Q: What does PBEsol+DMFT give for Al2CoCu in P4/mmm, No. 123?
A: The electronic specific heat coefficient Cel/T is 7.364 mJ/(mol K²).

Task: estimate the r2SCAN result for Al5V2 in P4/mbm, No. 127.
Answer: E above hull 78 meV atom⁻¹, cohesion energy 4.15 eV atom⁻¹, DOS(EF) 0.30 per eV per atom, band value of the electronic specific heat coefficient 4.90 mJ/(mol K²) and calculated density 3.50 g cm⁻³

Task: estimate the r2SCAN result for AlMo3Nb3Sn in R3, No. 146.
Answer: E above hull 32 meV atom⁻¹, cohesion energy 5.59 eV atom⁻¹, DOS(EF) 0.50 per eV per atom, band value of the electronic specific heat coefficient 9.36 mJ/(mol K²), calculated density 8.75 g cm⁻³ and formation energy with SOC -0.211 eV atom⁻¹

Task: estimate the r2SCAN result for AgMgSc2 in P4/mmm, No. 123.
Answer: E above hull 11 meV atom⁻¹, cohesion energy 3.30 eV atom⁻¹, DOS(EF) 0.83 per eV per atom, band value of the electronic specific heat coefficient 7.84 mJ/(mol K²) and calculated density 4.30 g cm⁻³

Task: estimate the PBEsol+DMFT result for nickel diselenide (NiSe2) in C2/m, No. 12 (+3.6% isotropic strain within the (001) plane).
Answer: electronic specific heat coefficient Cel/T 5.076 mJ/(mol K²)
Experimentally, unstrained NiSe2 (Pa-3) has a Sommerfeld coefficient of 8.49 mJ/(mol K²) (by heat capacity).

Q: What does PET-OMat, harmonic, at constant volume, on a structure that the potential relaxed and DFT didn't give for CoO6RuZr in P-31c, No. 163?
A: The constant-volume heat capacity CV at 298 K (MLIP, harmonic approximation) is 170.1 J/(mol K).

Task: estimate the r2SCAN+U result for Ba2CuF14MgNi2 in P-1, No. 2.
Answer: E above hull 38 meV atom⁻¹, DOS(EF) 0.14 per eV per atom, band value of the electronic specific heat coefficient 6.8 mJ/(mol K²) and calculated density 4.90 g cm⁻³

Q: What does r2SCAN give for In3MgRh3 in R-3m, No. 166?
A: The E above hull is 17 meV atom⁻¹, the cohesion energy is 4.13 eV atom⁻¹, the DOS(EF) is 0.40 per eV per atom, the band value of the electronic specific heat coefficient is 6.51 mJ/(mol K²) and the calculated density is 8.92 g cm⁻³.

Q: What does r2SCAN give for the Au7Ga2-based alloy with site fractions of 4/21 Pd on the Au sublattice and 2/6 Zn on the Ga sublattice?
A: The volume change relative to the constituent elements is -2.79 %, the formation energy is -0.192 eV/atom and the formation energy relative to competing phases is 0.050 eV/atom.

Task: estimate the r2SCAN, harmonic, at constant volume result for CuLa4Sb4 in I-42m, No. 121.
Answer: Cv (r2SCAN, harmonic, T = 298 K) 218.7 J/(mol K)

Task: estimate the r2SCAN result for Pd3RuY4 in P4/mmm, No. 123.
Answer: E above hull 15 meV atom⁻¹, cohesion energy 5.16 eV atom⁻¹, DOS(EF) 0.43 per eV per atom, band value of the electronic specific heat coefficient 8.08 mJ/(mol K²) and calculated density 7.71 g cm⁻³

Task: estimate the r2SCAN result for CrMgS4Y in Imma, No. 74.
Answer: Cv (T = 50 K) 28.7 J/(mol K), Cv (T = 100 K) 81.9 J/(mol K), Cv (T = 200 K) 138.6 J/(mol K), Cv (T = 298 K) 156.8 J/(mol K), Cv (T = 600 K) 170.1 J/(mol K) and Cv (T = 1000 K) 172.9 J/(mol K)

Q: What does r2SCAN+rVV10 give for melt-quenched amorphous Al31.3La6.3Ti2O60.4 (remark: a learned potential made the glass)?
A: The vibrational entropy at room temperature is 1.84 k_B per atom and the ZPVE is 83.8 meV atom⁻¹.

Q: What does r2SCAN give for AgLa3S7Sn in P63, No. 173?
A: The vibrational contribution to the entropy at 50 K is 49 J/(mol K), the vibrational contribution to the entropy at 100 K is 143 J/(mol K), the vibrational contribution to the entropy at 200 K is 298 J/(mol K), the vibrational contribution to the entropy at 298 K is 404 J/(mol K), the vibrational contribution to the entropy at 600 K is 606 J/(mol K) and the vibrational contribution to the entropy at 1000 K is 757 J/(mol K).

Task: estimate the PET-OMat, harmonic, on a structure that the potential relaxed and DFT didn't result for Al3GeMn in Pmm2, No. 25.
Answer: upper-to-lower edge frequency ratio of the lowest phonon band gap (machine-learning potential, 1 if no gap) 1, zero-point vibrational energy (ZPVE) from a machine-learning interatomic potential 41.6 meV atom⁻¹ and S_vib (298 K, MLIP) 134.5 J/(mol K)

Q: What does r2SCAN, quasi-harmonic to first order, at constant pressure, with the electrons' part, if any give for BaLa2O5Zn in I4/mcm, No. 140?
A: The Cp(300 K) from r2SCAN is 200.7 J/(mol K).

Q: What does r2SCAN give for C2Ga2MoNb3 in P3m1, No. 156?
A: The E above hull is 40 meV atom⁻¹, the cohesion energy is 6.22 eV atom⁻¹, the DOS(EF) is 0.40 per eV per atom, the band value of the electronic specific heat coefficient is 7.60 mJ/(mol K²) and the calculated density is 7.91 g cm⁻³.

Q: What does r2SCAN give for Hf3GaC in Cmcm?
A: The vibrational contribution to the entropy at 50 K is 15.0 J/(mol K), the vibrational contribution to the entropy at 100 K is 52.5 J/(mol K), the vibrational contribution to the entropy at 200 K is 112.5 J/(mol K), the vibrational contribution to the entropy at 298 K is 154.5 J/(mol K), the vibrational contribution to the entropy at 600 K is 235.5 J/(mol K) and the vibrational contribution to the entropy at 1000 K is 298.0 J/(mol K).

Q: What does r2SCAN give for V2RuN in P63/mmc?
A: The E above hull is 48 meV atom⁻¹, the cohesion energy is 5.91 eV atom⁻¹, the DOS(EF) is 0.57 per eV per atom, the band value of the electronic specific heat coefficient is 5.32 mJ/(mol K²) and the calculated density is 8.10 g cm⁻³.

Q: What does r2SCAN+rVV10 give for Ba2NRhSb in P4/mmm, No. 123?
A: The E above hull is 99 meV atom⁻¹, the cohesion energy is 4.38 eV atom⁻¹, the DOS(EF) is 0.38 per eV per atom, the band value of the electronic specific heat coefficient is 4.50 mJ/(mol K²), the calculated density is 6.30 g cm⁻³ and the formation energy with SOC is -0.811 eV atom⁻¹.

Task: estimate the r2SCAN result for NiScSi in Pnma, No. 62.
Answer: vibrational contribution to the entropy at 50 K 3.6 J/(mol K), vibrational contribution to the entropy at 100 K 18.6 J/(mol K), vibrational contribution to the entropy at 200 K 51.9 J/(mol K), vibrational contribution to the entropy at 298 K 77.1 J/(mol K), vibrational contribution to the entropy at 600 K 126.3 J/(mol K) and vibrational contribution to the entropy at 1000 K 163.8 J/(mol K)

Q: What does PBEsol+DMFT give for Cu2VTe3S in Cm?
A: The electronic specific heat coefficient Cel/T is 12.768 mJ/(mol K²).

Q: What does r2SCAN+rVV10 give for EuI6K2Li in Fm-3m, No. 225?
A: The E above hull is 99 meV atom⁻¹, the cohesion energy is 2.89 eV atom⁻¹, the DOS(EF) is 0.65 per eV per atom, the band value of the electronic specific heat coefficient is 15.4 mJ/(mol K²), the calculated density is 3.96 g cm⁻³ and the formation energy with SOC is -1.426 eV atom⁻¹.

Task: estimate the r2SCAN result for Ra2YIrO6 in Fm-3m.
Answer: E above hull 0.0 meV atom⁻¹, cohesion energy 5.68 eV atom⁻¹, DOS(EF) 0.30 per eV per atom, band value of the electronic specific heat coefficient 7.1 mJ/(mol K²), calculated density 9.16 g cm⁻³ and formation energy with SOC -2.570 eV atom⁻¹